| Formula | Space group | System | measured | Method | Result |
|---|---|---|---|---|---|
| α-zinc pyrovanadate | C2/c | interstitial hydrogen atom (H<sub>i</sub>), in the growth that favours it most | - | r2SCAN with HSE06 band edges | E<sub>form</sub> (E<sub>F</sub> at midgap) -0.07 eV |
| alpha-tellurium dioxide | P4<sub>1</sub>2<sub>1</sub>2 | - | smallest direct gap 3.79 eV (alpha-TeO2 (paratellurite), powder, diffuse reflectance spectroscopy), band gap 3.58 eV (powder, 295 K, diffuse reflectance), density 5.9 g/cm³ (paratellurite, single crystal, 293 K) | DFT-HSE06 | calculated minimum vertical gap between the valence and conduction bands 4.21 eV; calculated band gap including spin-orbit coupling 4.06 eV; crystal density 5.75 g/cm³; E<sub>compound</sub> − E<sub>competing</sub> phases 17 meV atom⁻¹ |